| compound | symmetry | system | functional | remark | result | measured |
|---|---|---|---|---|---|---|
| BSb | Fmm2 | sheet, 2 layers | rev-vdW-DF2 | doubtful: the cell's symmetry or starting geometry may have kept it from a lower structure | cleavage energy 0.28 J/m2 | - |
| TaTe₄W | P6̄m2 | neutral W vacancy (V_{W}), 24-atom simulation cell | rev-vdW-DF2 | - | mean outward shift of the defect site's first shell of neighbours -0.064 Å; largest shift of a host atom 0.151 Å | - |
| NiSr₅Zn₄ | P1̄ | - | r²SCAN | - | magnetic moment 0.00 μB/atom | - |
| LaPb3 | Pm-3m | - | r2SCAN+D3(BJ) | - | density of states within about 0.2 eV of the Fermi level 0.630 states/eV per atom | - |
| CdCl₂ | R3̄m | (0001) in-plane biaxial strain of +2.4% | PET-OMat-S+D3(BJ) (machine-learned potential) | - | volume 25.8 Å³/atom | unstrained CdCl2 (R-3m): volume 24.94 Å³/atom (diffraction) |
| heazlewoodite-type Ni₃Se₂ | - | - | r²SCAN | - | density 7.46 g/cm³; energy above competing phases -21 meV/atom; cohesive energy 4.09 eV/atom; states at Fermi level 0.44 per eV per atom | density 7.287 g/cm³ (rhombohedral, X-ray density) |
| CoNbF6 | Fm-3m | - | GGA-PBE | - | volume 16.5 Å³/atom | - |
| MoSi2-type Al₂Os | - | (110) in-plane biaxial strain of +0.5% | GGA-PBEsol | - | shear modulus (Hill average) 146.9 GPa; Young's modulus (Hill average) 351.8 GPa; energy relative to the unstrained cell 0.939 meV/atom; mean in-plane stress, positive in tension 2.201 GPa; Poisson's ratio (Hill average) 0.197 | - |
| ordered In₀.₅Ga₀.₅Se | R3m | 2D form, 3 layers thick | PBE+D3(BJ) | doubtful | surface electron affinity 4.85 eV | - |
| Tl15Sm15In2Se32 | R-3m | no spin | r2SCAN+rVV10 | - | volume 29.6 Å³/atom | - |
| Co₂Na₇O₈ | Pm | - | r²SCAN | the magnetic order is undecided | largest atomic moment 2.70 μB; magnetisation 0.46 T; size of the spin polarisation at Fermi level 100 %; lead of parallel spins over the best other order 4 meV per magnetic atom | - |
| MnO₄U | Imma | - | HSE | - | calculated least direct gap 1.47 eV | - |
| AgI | F-43m | - | GGA-PBE | - | volume 36.6 Å³/atom | volume 34.31 Å³/atom (diffraction) |
| diamond-cubic Ge | Fd-3m | at 0.5 GPa | GGA-PBEsol | - | shear modulus (Hill average) 48.76 GPa; Young's modulus (Hill average) 118.8 GPa; elastic constant C11 118.0 GPa; elastic constant C12 46.48 GPa; elastic constant C44 60.04 GPa; Poisson's ratio (Hill average) 0.218 | Ge (Fd-3m): Young's modulus 131.6 GPa (isotropic aggregate from single-crystal elastic constants); Ge (Fd-3m) at ambient pressure: shear modulus 55.3 GPa, C11 129.2 GPa (single crystal, 293 K, ultrasonic), C12 48.3 GPa (single crystal, 298 K), C44 68.16 GPa, Poisson's ratio 0.28 |
| AlB2-type B₂Mg | - | - | PET-OMat-S (machine-learned potential) | - | lowest optical phonon at the zone centre (negative if imaginary) 324.5 cm⁻¹ | - |
| CoIn₂Ni₅ | Amm2 | - | r²SCAN | - | formation energy 0.00 eV/atom | - |
| WRuB4 | P-6m2 | - | r²SCAN | - | density 9.88 g/cm³; cohesive energy 6.82 eV/atom; states at Fermi level 0.33 per eV per atom | - |
| CsOTl | C2/m | - | r2SCAN+rVV10 | - | density 7.13 g/cm³; energy above competing phases -98 meV/atom; cohesive energy 3.13 eV/atom | - |
| PbO2 | Pnma | - | r²SCAN | - | volume 12.5 Å³/atom | PbO2 (P42/mnm): volume 13.88 Å³/atom (diffraction) |
| Cu₂NaS₄Ta | P4̄2m | - | r2SCAN+rVV10 | - | magnetic moment 0.00 μB/atom | - |
| NbO | Pm-3m | - | r²SCAN | - | magnetic moment 0.00 μB/atom | - |
| LaAuSb | P-6m2 | - | r²SCAN | - | formation energy -1.06 eV/atom | - |
| Sr in Al8Ga28N36 | - | - | HSE06 with charge correction, and PBE+U band edges corrected to HSE06 | - | level above the valence edge 1.185 eV; luminescence energy 2.02 eV | - |
| GeLi₂O₄Zn | I4̄m2 | - | r²SCAN | - | formation energy -1.91 eV/atom | - |